r2SCAN meta-GGA gives Ba$_{2}$PtFeZn$_{6}$ (space group Fm$\bar{3}$m) a V/N of 22.3 Å³/atom. GGA-PBEsol gives Ta$_{3}$Nb$_{2}$Fe (space group Cmmm) (AFM, alternating (110) planes) a V/N of 16.3 Å³/atom. r²SCAN+rVV10 predicts that CsCaI$_{2}$Br (space group P4/mmm) has a V/N of 42.4 Å³/atom. r2SCAN meta-GGA predicts that ScPd$_{2}$ (space group C2/m) has a V/N of 16.4 Å³/atom. r²SCAN+rVV10 predicts that Rb$_{6}$MnTe$_{4}$ (space group P6$_{3}$mc) has a V/N of 43.1 Å³/atom. r²SCAN+rVV10 predicts that BaPtAuSb$_{2}$ (space group P2$_{1}$/m) has a V/N of 24.9 Å³/atom. r²SCAN-L gives Hf$_{2}$CS (space group R$\bar{3}$m) a V/N of 15.0 Å³/atom. r²SCAN+U gives K$_{3}$Na$_{3}$NiF$_{8}$ (space group R$\bar{3}$m) a V/N of 15.4 Å³/atom. r2SCAN meta-GGA predicts that BaAu$_{4}$Ge$_{2}$ (space group C2/m) has a V/N of 22.6 Å³/atom. r²SCAN+D4 predicts that InGa3As2P2 (space group Amm2) has a V/N of 22.6 Å³/atom. r²SCAN+U predicts that iron aluminate (space group I4$_{1}$/amd) has a V/N of 9.7 Å³/atom. In experiments on FeAl2O4 (Fd-3m), the volume is 9.69 Å³/atom (diffraction). r2SCAN meta-GGA gives Nb$_{2}$Co$_{3}$Ga (space group P6$_{3}$/mmc) a V/N of 13.7 Å³/atom. SG4 predicts that PdPtNi$_{2}$GeSi (space group P4mm) (uniaxially strained by -2.4% along [110]) has a V/N of 12.7 Å³/atom. GGA-PBEsol gives ZrRuSi (space group Pnma) a V/N of 15.8 Å³/atom. In the lab, ZrRuSi (P-62m) shows a volume of 15.78 Å³/atom (diffraction). r2SCAN meta-GGA gives Ta$_{2}$Nb$_{2}$Pt (space group Cm) a V/N of 17.4 Å³/atom. r2SCAN meta-GGA predicts that LaNiZn$_{2}$Ga (space group P4/mmm) has a V/N of 19.2 Å³/atom.